Calculated properties

r2SCAN+U predicts that beta-RbMnCl3·2H2O has a cell volume per atom of 16.3 Å³ per atom. As measured, it has a volume of 16.31 Å³/atom (diffraction). r2SCAN meta-GGA predicts that YCu4Au8 in I4/mmm has a shear modulus of 31.4 GPa, an elastic modulus (E) of 87.4 GPa, a Poisson's ratio σ of 0.39, a mass density of 14.7 g/cm3, a hydrostatic bulk modulus of 135 GPa and a Ranganathan–Ostoja-Starzewski anisotropy index of 0.59. r2SCAN+rVV10 predicts that ZnHPO4·H2O in P-1 has a DOS effective mass m*_DOS (holes) of 10 m_e, an effective DOS Nv (T = 300 K) of 8.2e+20 cm⁻³ and a splitting of the top two valence bands of 0.03 eV. r2SCAN+rVV10 gives ZrTe4 in P4/mcc a cell volume per atom of 31.5 Å³ per atom. r2SCAN+rVV10 predicts that C8H8AgF3N4O3S in P-1 has a per-atom electron population of the occupied F(2p) states of 5.1 and a F 2p-band center vs. VBM (occupied states) of -6.78 eV. r2SCAN+rVV10 gives La0.71Ti0.15Y0.14O1.575 glass (remark: a learned potential made the glass; this method failed its lab check; its conductivities tend to be low) an Allen–Feldman thermal conductivity κAF at 300 K of 0.761 W/(m K) and a thermal diffusivity a (T = 300 K) of 0.353 mm²/s. r2SCAN+rVV10 gives TlMnPuSe3 in Cmcm a ΔHf of -1.21 eV atom⁻¹. r2SCAN with HSE06 band edges predicts that antisite Sc on the As sublattice in NH4ScAs2O7 in P2_1/c (position 4e, fractional coordinates 0.44, 0.63, 0.69, with the crystal's decomposition phases as atomic reservoirs) (remark: further charges may be stable; The perfect crystal gains by a distortion that a defect or a carrier set off in another calculation, so it is probably unstable at 0 K, and these numbers are for the undistorted form; From another starting structure this defect rearranged the whole cell, so a lower form exists, its energies are upper limits, and its levels may be wrong) has a formation energy E_f of the defect with charge 0 for a Fermi level at the top of the valence band of 4.82 eV, a formation energy E_f of the defect with charge -1 for a Fermi level at the top of the valence band of 7.30 eV and a formation energy E_f of the defect with charge -2 for a Fermi level at the top of the valence band of 9.83 eV. G₀W₀@r2SCAN predicts that CsDyCdSe3 in Cmcm (cell and ions relaxed in r2SCAN+rVV10) (remark: 4f levels left out) has a calculated bandgap energy of 3.71 eV. When CsDyCdSe3 (Cmcm) is measured, the band gap is 2.57 eV (single crystal, (010) face). r2SCAN meta-GGA predicts that Ce2HfN2S2 in I4/mmm has a N(E) within ~0.2 eV of EF of 0.842 states/eV per atom, a spin polarization near EF of 99.46 % and a maximum local spin moment of 0.960 μ_B. PET-OMat-S (machine-learned potential) predicts that YScAg4 in Cmmm has a frequency of the lowest Γ-point optical mode (negative values denote imaginary frequencies) of 26.63 cm^-1. r2SCAN meta-GGA predicts that Y2FeZn in P4/mmm has a magnetic moment on the yttrium atom of -0.20 μ_B, a magnetic moment on the iron atom of 2.75 μ_B and a magnetic moment on the zinc atom of -0.04 μ_B. HSE06 + SOC gives holes in dimagnesium silicide in Fm-3m a S (300 K, doping 1e+18 cm⁻³) of 559 μV K⁻¹, a S (300 K, doping 1e+19 cm⁻³) of 362 μV K⁻¹, a S (300 K, doping 1e+20 cm⁻³) of 175 μV K⁻¹ and a S (300 K, doping 1e+21 cm⁻³) of 46 μV K⁻¹. r2SCAN with HSE06 band edges predicts that interstitial Ta in monoclinic zirconium oxide in P2_1/c (remark: further charges may be stable) has a (+2/+1) double donor level above the valence band of 3.99 eV and a (+2/+1) double donor level below the conduction band of 1.21 eV. r2SCAN+rVV10 with HSE06 band edges gives the Al2Ge2O7 (11-1)/SrP (10-10) interface a valence band offset Ev(Al2Ge2O7) − Ev(SrP) of -4.47 eV and a conduction band offset Ec(Al2Ge2O7) − Ec(SrP) of 0.0487 eV. r2SCAN meta-GGA predicts that Sc2TaRu5Si2 in P4/mbm has a per-atom electron population of the occupied Si(3p) states of 2.7 and a barycentre of the filled part of the Si 3p band referenced to the Fermi energy of -4.20 eV. r2SCAN+rVV10 predicts that SnSeS in Pmn2_1 has a ΔHf of -0.47 eV atom⁻¹. AFQMC on cohesion (against r2SCAN+rVV10) predicts that KAg2Cl3 in Immm has a cohesive energy correction ΔE_coh from AFQMC of -0.10 eV atom⁻¹. DFT (PBEsol) gives rock-salt lead(II) telluride (uniaxial [110] strain of +2.25%) (remark: without LO-TO splitting) a highest Γ-point phonon frequency of 45 cm^-1. Experimentally, unstrained PbTe (Fm-3m) has a highest zone-centre phonon of 31.7 cm⁻¹ (a transverse optical mode, at 300 K). r2SCAN meta-GGA predicts that Zr4InC3 in P6_3/mmc has a mass density of 6.79 g/cm3, an energy relative to the most stable decomposition products of 0 meV/atom, a cohesive energy of the solid of 6.94 eV atom⁻¹ and a density of states at the Fermi level of 0.21 per eV per atom. r2SCAN+U gives CuFeO3 in R-3 a net magnetic moment μ of 0.60 Bohr magnetons per atom. r2SCAN+rVV10 gives Nb0.39Si0.37Ge0.24O2.195 glass (remark: a learned potential made the glass; the cells have voids; this method failed its lab check; its conductivities tend to be low) an AF thermal conductivity at 100 K of 0.358 W/(m K), an AF thermal conductivity at 150 K of 0.468 W/(m K), an AF thermal conductivity at 200 K of 0.539 W/(m K), an AF thermal conductivity at 250 K of 0.590 W/(m K), an AF thermal conductivity at 400 K of 0.681 W/(m K) and an AF thermal conductivity at 500 K of 0.713 W/(m K). r2SCAN meta-GGA gives Cs2NaGdI6 (110) in Fm-3m a surface ionisation energy of 6.11 eV. r2SCAN meta-GGA predicts that La2Pt4Ge3As in P-4m2 has a mean atoms-in-molecules (AIM) charge on La of 1.66 e, a mean atoms-in-molecules (AIM) charge on Pt of -1.02 e, a mean atoms-in-molecules (AIM) charge on Ge of 0.27 e and a mean atoms-in-molecules (AIM) charge on As of -0.07 e. r2SCAN meta-GGA gives SrPdGeN in P4/nmm a magnitude of CQ(Ge) of 70.0 MHz, a highest nuclear quadrupole resonance frequency of germanium of 11.7 MHz, an electric field gradient Vzz at N of 1.17 ×10²¹ V/m², a quadrupole asymmetry parameter for nitrogen of 0.00, a magnitude of CQ(N) of 0.577 MHz and a highest nuclear quadrupole resonance frequency of nitrogen of 0.433 MHz. r2SCAN meta-GGA gives C15 Laves phase GdRu2 in Fd-3m a mass density of 11 g/cm3. r2SCAN meta-GGA predicts that LaRu2RhB2 in Cmmm has a mass density of 9.509 g/cm3, a mean distance to the closest neighbouring atom of 2.335 Å, a lattice parameter a of 5.637 Å, a lattice parameter b of 9.582 Å, a unit cell dimension c of 3.010 Å and a ⟨dNN⟩ (La site, 20-fold coordination) of 3.172 Å. r2SCAN meta-GGA predicts that MgGa2SiAs4 in I-42m has a net magnetic moment μ of 0.00 Bohr magnetons per atom. r2SCAN+rVV10 predicts that MgPd (111) deposited on Pd3P2S8 (0001) (remark: this method failed a lab check: work of separation) has an ideal work of separation of 0.45 J/m². r2SCAN meta-GGA predicts that Ir6Zn5Si in Immm has a ΔHf of -0.35 eV atom⁻¹. MACE-MPA-0 (machine-learned potential) gives Ba2Bi3 in Immm a frequency of the lowest Γ-point optical mode (negative values denote imaginary frequencies) of 40.73 cm^-1. r2SCAN+U gives Na3VSi4O11·H2O in P-1 a mean atoms-in-molecules (AIM) charge on Na of 0.90 e, a mean atoms-in-molecules (AIM) charge on V of 2.04 e, a mean atoms-in-molecules (AIM) charge on H of 0.62 e, a mean atoms-in-molecules (AIM) charge on Si of 3.33 e and a mean atoms-in-molecules (AIM) charge on O of -1.61 e.